As measured, YVO4 (I41/amd) has a highest zone-centre phonon of 891.1 cm⁻¹ (Raman). Calculations on wakefieldite (YVO4) with PET-OMAD-S (machine-learned potential) (remark: without LO-TO splitting) yield a highest zone-center phonon frequency of 889 cm-1. In experiments on TiO (phase not stated), the Debye temperature is 410 K. With r2SCAN+U, we obtain for TiO (P-62m) a mean phonon frequency of 384 cm-1, a Debye temperature of the mean phonon frequency of 737 K, a widest phonon gap of 20 cm-1, a zero point energy of 71.4 meV/atom and an isochoric specific heat at 298 K of 0.583 J/(g K). Calculations on a-Co59Ga7B29C5 with r2SCAN (remark: a learned potential made the glass) yield a density of 7.88 g/cm³. Calculations on a dilute Si impurity in ScZrMo4 (F-43m) with r2SCAN (remark: it replaces Mo) yield a heat of solution at saturation of 0.94 eV and a change of volume of -3.5 Å³ per solute atom.